| formula | space group | case | functional | luminescence energy of divalent manganese [eV] |
|---|---|---|---|---|
| monoclinic La2ZnSnO6 | P2_1/c, #14 | - | a hybrid's calculation of manganese's light (HSE06 ΔSCF on r2SCAN+U's structure, scaled to measurement) | 1.766 |
| trigonal MgGeTeO6 | P312, #149 | - | a hybrid's calculation of manganese's light (HSE06 ΔSCF on r2SCAN+U's structure, scaled to measurement) | 2.132 |
| orthorhombic BaCaGa4O8 | Imm2, #44 | - | a hybrid's calculation of manganese's light (HSE06 ΔSCF on r2SCAN+U's structure, scaled to measurement) | 1.768 |
| trigonal Ca3Al3SbSi2O14 | P321, #150 | - | a hybrid's calculation of manganese's light (HSE06 ΔSCF on r2SCAN+U's structure, scaled to measurement) | 1.999 |
| double perovskite Ca2AlTaO6 | - | ion: Mn2+, site: Ca | a hybrid's calculation of manganese's light (HSE06 ΔSCF on r2SCAN+U's structure, scaled to measurement) | 2.028 |
| orthorhombic Ca2AlF7 | Pnma, #62 | - | a hybrid's calculation of manganese's light (HSE06 ΔSCF on r2SCAN+U's structure, scaled to measurement) | 2.341 |
| cubic perovskite CsCaCl3 | Pm-3m | - | a hybrid's calculation of manganese's light (HSE06 ΔSCF on r2SCAN+U's structure, scaled to measurement) | 2.224 |
| SrCa4O5 | C2/m | - | a hybrid's calculation of manganese's light (HSE06 ΔSCF on r2SCAN+U's structure, scaled to measurement) | 2.049 |
| orthorhombic MgSn2O3 | Pnma, #62 | - | a hybrid's calculation of manganese's light (HSE06 ΔSCF on r2SCAN+U's structure, scaled to measurement) | 1.81 |